Formula	Symmetry	Case	Functional	Result	experiment
Cs3TlTe4	Immm	-	r2SCAN+rVV10	average QTAIM charge of Cs 0.77 e; average QTAIM charge of Tl 0.36 e; average QTAIM charge of Te -0.67 e	-
TiCl3	C2/m, No. 12	-	r2SCAN+U+rVV10	volume 24.2 Å3/atom	volume = 23.39 Å³/atom (diffraction)
Ag4HgGe2S7	Cc, No. 9	point defect Al_{Ge}, 4a (0.35, 0.33, 0.78)	HSE06 hybrid DFT	(1+/0) donor level above the valence band 0.04 eV; donor ionization energy (1+/0) 1.58 eV; acceptor ionization energy (0/1-) 0.09 eV; (0/1-) acceptor level below the conduction band 1.53 eV	-
Mg2ZnMnO4	I-42m, No. 121	-	HSE06 hybrid DFT	magnitude of the largest Mn magnetic moment within atomic spheres 4.05 μB	-